Mo<sub>2</sub>P (P2<sub>1</sub>/m) | r2SCAN | electrons per atom (filled shells, Mo 4d): 5.3 | band centre from the Fermi level (filled shells, Mo 4d): -2.97 eV | electrons per atom (filled shells, P 3p): 3.3 | band centre from the Fermi level (filled shells, P 3p): -5.28 eV
Ba4Tb2Cd3S10 (Cmc21) | r2SCAN+rVV10 | mean Bader charge (Ba): 1.49 e | mean Bader charge (Tb): 1.96 e | mean Bader charge (Cd): 0.88 e | mean Bader charge (S): -1.25 e
YbNi<sub>4</sub>P<sub>2</sub> (P4<sub>2</sub>/mnm), (211) slab, no spin | r2SCAN | surface energy: 1.61 J/m2
Cu<sub>2</sub>Pd<sub>2</sub>In<sub>3</sub>Sn (Pmm2) | MS-PBEl (remark: doubtful: it includes the strain energy of another functional's geometry) | formation energy: -0.23 eV/atom
TaTiNi2 (P4/mmm) | r2SCAN | density of states within about 0.2 eV of the Fermi level: 1.298 states/eV per atom | mean Fermi velocity: 3.046 10⁵ m/s
CoPa<sub>2</sub>SnO<sub>8</sub> (Cmmm) | r2SCAN+U | distance to the next valence band of its spin: 0.00 eV
L12 Fe<sub>3</sub>Ga | WC | net magnetic moment: 1.74 μB/atom
Ta<sub>4</sub>Ir<sub>5</sub>Sb<sub>5</sub> (I-4), at 300 K | r2SCAN | lattice thermal conductivity: 13 W/(m K) | isotopically pure lattice thermal conductivity: 13 W/(m K) | lattice thermal conductivity in 100 nm grains: 6.1 W/(m K) | lattice thermal diffusivity: 6.7 mm²/s | isochoric heat capacity: 1.88 MJ/(m³ K) | heat capacity weighted anharmonic linewidth percent of frequency: 0.30
ZrS<sub>2</sub>/PtSeTe bilayer | r2SCAN+rVV10 (remark: unreliable, as it has next to no gap) | binding energy: 14.8 meV/Å² | spacing: 3.50 Å | interface dipole: 0.347 eV
antifluorite K2Se (Fm-3m) | PBEsol | formation energy: -1.09 eV/atom; vs experiment: formation enthalpy -375 kJ/mol (cubic)
Li<sub>6</sub>Gd<sub>2</sub>UN<sub>6</sub> (P-31m) | r2SCAN | elastic constant (C11): 251 GPa | elastic constant (C12): 73.7 GPa | elastic constant (C13): 55.2 GPa | elastic constant (C33): 198 GPa | elastic constant (C44): 71.3 GPa | elastic constant (C15): 29.2 GPa
chalcopyrite CdGeP<sub>2</sub> (I-42d), +1% biaxial strain in the (001) plane | PBE0 | computed smallest direct gap: 2.247 eV | energy relative to the unstrained cell: 1.423 meV/atom | mean in-plane stress, positive in tension: 1.006 GPa; vs experiment: unstrained CdGeP2 (chalcopyrite, I-42d): band gap 1.72 eV (298 K, direct)
2H-MoS<sub>2</sub>, interstitial Ni | HSE06 (remark: further charges may be stable) | zero phonon line (electron capture at charge +1): 0.97 eV | relaxation energy (electron capture at charge +1): 0.16 eV | mean phonon energy (electron capture at charge +1): 38 meV | lower bound on the Huang Rhys factor (electron capture at charge +1): 4.3 | classical barrier to nonradiative capture (electron capture at charge +1): 0.99 eV | emission peak if radiative (electron capture at charge +1): 0.80 eV
Ce<sub>2</sub>PoO<sub>6</sub> (P-3m1) | r2SCAN | volume: 13.4 Å³/atom
LaMgPd (Pnma) | r2SCAN | states at the Fermi level per eV per atom of its element (La 5d): 1.18 | states at the Fermi level per eV per atom of its element (La 4f): 0.12 | states at the Fermi level per eV per atom of its element (Pd 4d): 0.12
MoO(OH) (P21/m) | r2SCAN+U+rVV10 | electron mass (along b): 0.68 m_e | electron mass (at 6° from the normal to the ab plane): 2.7 m_e | electron mass (at 6° from a): 7.1 m_e
KInSe2 (C2/c) | r2SCAN0 | computed band gap: 3.51 eV; vs experiment: KInSe2 (C2/c): band gap 2.71 eV (film, UV/visible spectroscopy)
Sr3Rh3Ga8 (Immm) | r2SCAN | interband ε2 (0.5 eV): 65 | interband ε2 (0.75 eV): 46 | interband ε2 (1 eV): 35 | interband ε2 (1.25 eV): 27 | interband ε2 (1.5 eV): 23 | interband ε2 (2 eV): 18
LaIrSi (P21/c) | r2SCAN | plasma frequency: 2.28 eV | rms Fermi velocity: 3.51 ×10⁵ m/s | resistivity times mean free path: 35.1 ×10⁻¹⁶ Ω m² | lowest plasma frequency: 2.04 eV | highest plasma frequency: 2.59 eV | resistivity times mean free path along best axis: 27.8 ×10⁻¹⁶ Ω m²
ordered Mg<sub>2</sub>Sn<sub>0.5</sub>Si<sub>0.5</sub> (R-3m) | r2SCAN | mean phonon frequency: 195 cm-1 | Debye temperature of the mean phonon frequency: 374 K | widest phonon gap: 0 cm-1 | zero point energy: 36.3 meV/atom | isochoric specific heat at 298 K: 0.566 J/(g K); vs experiment: Mg2Sn0.5Si0.5 (alloy, Fm-3m): Debye temperature 262 K (polycrystal, calorimetric, Sb-doped; from T3 term counting one oscillator per formula unit, low-temperature heat capacity)
Ce3MnGaS7 (P63) | r2SCAN | nearest neighbours (Ga–S): 2.24 Å | nearest neighbours (Mn–S): 2.55 Å | nearest neighbours (Ce–S): 2.85 Å
La2GaGe3 (Pmm2) | r2SCAN | density: 6.57 g/cm³
NaYbSe<sub>2</sub> (R-3m) | r2SCAN | reflectance (450 nm): 17 % | reflectance (550 nm): 12 % | reflectance (633 nm): 9 % | reflectance (650 nm): 9 %
LiSi<sub>2</sub>N<sub>3</sub> (Cmc2<sub>1</sub>), native Li interstitial, in the growth that favours it most | r2SCAN with HSE06 band edges (remark: further charges may be stable) | formation energy with Fermi level at valence band top (charge +1): -1.71 eV